DFT results

When rhombohedral LaTeF in R-3m, rhombohedral is calculated with PBEsol, the volume is 27.6 Å³/atom.
When orthorhombic C<sub>6</sub>H<sub>8</sub>CdN<sub>10</sub>O<sub>2</sub> in Fdd2, orthorhombic is calculated with r2SCAN+rVV10, the volume is 10.6 Å³/atom. Measurements on it find a volume of 11.56 Å³/atom (293 K, diffraction).
When NaPd2Se3 in P-3m1 is calculated with r2SCAN+rVV10, the volume is 22.0 Å³/atom.
We ran r2SCAN on tetragonal PtLaSi<sub>3</sub> in I4mm, tetragonal and found that its volume is 18.4 Å³/atom.
When rhombohedral Al<sub>6</sub>Au<sub>12</sub>Mn in R-3, rhombohedral is calculated with r2SCAN, the volume is 17.6 Å³/atom.
We ran OFR2 on tetragonal GaTlTe<sub>2</sub> in I4/mcm, tetragonal and found that its volume is 30.2 Å³/atom. Experiment gives it a volume of 30.48 Å³/atom (diffraction).
We ran r2SCAN on orthorhombic B<sub>3</sub>AlP<sub>4</sub> in Amm2, orthorhombic and found that its volume is 13.9 Å³/atom.
We ran optB88-vdW on orthorhombic SiS<sub>2</sub> (under uniaxial strain of -0.75% in the [010] direction) and found that its volume is 24.4 Å³/atom. When unstrained SiS2 (Ibam) is measured, the volume is 24.65 Å³/atom (diffraction).
When monoclinic W<sub>11</sub>CrZn<sub>12</sub>O<sub>48</sub> in C2, monoclinic (spin polarization neglected) is calculated with r2SCANh, the volume is 10.8 Å³/atom.
We ran rev-vdW-DF2 on monoclinic Re<sub>2</sub>HfS<sub>3</sub>Se<sub>2</sub>Te in Cm, monoclinic (under biaxial strain of -2.4% in the (001) plane) and found that its volume is 19.8 Å³/atom.
When cubic Cu<sub>4</sub>AuHf in F-43m, cubic (under biaxial strain of +2% in the (001) plane) is calculated with HSE06, the volume is 14.3 Å³/atom.
We ran r2SCAN on rhombohedral CrAgSe<sub>2</sub> in R-3m, rhombohedral and found that its volume is 22.8 Å³/atom. Measurements on CrAgSe2 (R3m) find a volume of 20.74 Å³/atom (300 K, diffraction).
We ran r2SCAN+U on monoclinic UNaBrCl<sub>4</sub> in C2/m, monoclinic and found that its volume is 36.3 Å³/atom.
When orthorhombic InLa<sub>3</sub>O<sub>6</sub> in Cmc2<sub>1</sub>, orthorhombic is calculated with r2SCAN, the volume is 16.5 Å³/atom.
We ran MEAM (force field) on Mn in R-3m and found that its volume is 12.5 Å³/atom. Measurements on Mn (I-43m) find a volume of 12.21 Å³/atom (298 K, diffraction).
We ran r2SCAN+SOC on cubic ordered Mg<sub>0.25</sub>Zn<sub>0.75</sub>Te in P-43m, cubic and found that its volume is 29.9 Å³/atom.